Calculated properties

Calculations on a statistically disordered mixed crystal of GaAlO$_{3}$ (R$\bar{3}$c, No. 167) with HSE06 hybrid DFT yield a computed energy gap of 5.94 eV. As measured, GaAlO3 (alloy, R-3c) has a band gap of 6.45 eV (film, XPS energy-loss onset).

Calculations on TcCrSrO$_{6}$ (P312, No. 149) with HSE06 hybrid DFT yield a computed energy gap of 0.82 eV.

Calculations on FeV3(PO4)6 (R3) with r2SCAN+U yield a computed energy gap of 1.53 eV.

With HSE06 hybrid DFT, we obtain for AuCu$_{4}$Sr$_{2}$As$_{3}$ (P$\bar{4}$m2, No. 115) a computed energy gap of 0.00 eV.

Calculations on NbHf$_{4}$S$_{8}$Te$_{2}$ (P3m1, No. 156) (+2% axial strain along [11$\bar{2}$0] at fixed cross-section) with DFT-LDA yield a computed energy gap of 0.00 eV.

With HSE06 hybrid DFT, we obtain for KP$_{5}$ (Pmc2$_{1}$, No. 26) a computed energy gap of 1.95 eV.

Calculations on SnBeAg$_{2}$Se$_{4}$ (I$\bar{4}$2m, No. 121) with HSE06 hybrid DFT yield a computed energy gap of 0.77 eV.

With HSE06 hybrid DFT, we obtain for GaInTeO$_{6}$ (P321, No. 150) a computed energy gap of 3.64 eV.

With HSE06 hybrid DFT, we obtain for MnC₂N₂SeS (Cm) (remark: not the ground state) a computed energy gap of 2.89 eV.

With HSE06 hybrid DFT, we obtain for InMo$_{4}$GeC$_{2}$ (P$\bar{6}$m2, No. 187) a computed energy gap of 0.00 eV.

With HSE06 hybrid DFT, we obtain for Pu$_{3}$Fr$_{2}$S$_{6}$ (C2/m, No. 12) a computed energy gap of 0.00 eV.

Calculations on wurtz-kesterite ZnAg$_{2}$SiS$_{4}$ with TASK yield a computed energy gap of 3.29 eV. In experiments on ZnAg2SiS4 (Pc), the optical gap is 3.28 eV (at an unstated temperature, by diffuse reflectance spectroscopy).

With r2SCAN meta-GGA, we obtain for Ga$_{3}$Fe$_{2}$Sr (Cmcm, No. 63) a computed energy gap of 0.00 eV.

Calculations on olivine Cd$_{2}$GeO$_{4}$ (geometry optimized with r2SCAN) with B3LYP yield a computed energy gap of 3.11 eV. As measured, it has an optical gap of 3.15 eV (taken as an indirect transition, at an unstated temperature, from photoelectrolysis spectra).

With HSE06 hybrid DFT, we obtain for Li3PtSc3O8 (R-3m) a computed energy gap of 3.96 eV.

Calculations on AuCa$_{2}$As (Amm2, No. 38) with r2SCAN+rVV10 yield a computed energy gap of 0.00 eV.

With rVV10, we obtain for C$_{6}$H$_{8}$O$_{5}$ (P2/c, No. 13) a computed energy gap of 2.82 eV.

With vdW-DF-C09, we obtain for CH$_{4}$N$_{2}$S (P2$_{1}$/c, No. 14) (at 4 gigapascals) a computed energy gap of 4.01 eV.

With N12, we obtain for Pd$_{3}$NbMg$_{2}$ (P4/mmm, No. 123) ((100)-plane biaxial strain: +1%) a computed energy gap of 0.00 eV.

With HSE06 hybrid DFT, we obtain for Cr-jarosite KCr$_{3}$S$_{2}$O$_{14}$H$_{6}$ a computed energy gap of 4.45 eV.

Calculations on Ge$_{2}$SnPbC$_{2}$ (Imm2, No. 44) (1/1 superlattice) with r2SCAN meta-GGA yield a computed energy gap of 0.00 eV.

With LDA (VWN), we obtain for zincblende ScN a computed energy gap of 2.31 eV. Measurements on ScN (Fm-3m) find a band gap of 0.9 eV.

With HISS, we obtain for K₂TiH₅ (P4/mmm, #123) (remark: doubtful: the run may have ended in a false, metastable or unconverged electronic or spin state) a computed energy gap of 0.00 eV.

Calculations on Pb$_{2}$FeC$_{6}$N$_{6}$ (P$\bar{3}$, No. 147) with HSE06 hybrid DFT yield a computed energy gap of 4.75 eV.

Calculations on ordered MgSe$_{0.5}$S$_{0.5}$ (P$\bar{4}$m2, No. 115) with r2SCAN+rVV10 yield a computed energy gap of 3.44 eV.

With DFT (PBEsol), we obtain for In$_{2}$CuAg (Amm2, No. 38) a computed energy gap of 0.00 eV.

Calculations on Ti$_{3}$PN$_{2}$ (P6$_{3}$/mmc, No. 194) with HSE06 hybrid DFT yield a computed energy gap of 0.00 eV.

With HSE06 hybrid DFT, we obtain for YAgSnS3 (Pnma) a computed energy gap of 1.89 eV.

Calculations on SrLi$_{4}$N$_{2}$ (I4$_{1}$/amd, No. 141) with r2SCAN0 yield a computed energy gap of 2.85 eV.

Calculations on HfWSe4 (P2/m) with HSE06 hybrid DFT yield a computed energy gap of 0.00 eV.

Calculations on ZnRhSr (P4/nmm, No. 129) with DFT (PBEsol) yield a computed energy gap of 0.00 eV.

Calculations on Cu$_{2}$Ca$_{2}$SbAs (P$\bar{6}$m2, No. 187) with HSE06 hybrid DFT yield a computed energy gap of 0.32 eV.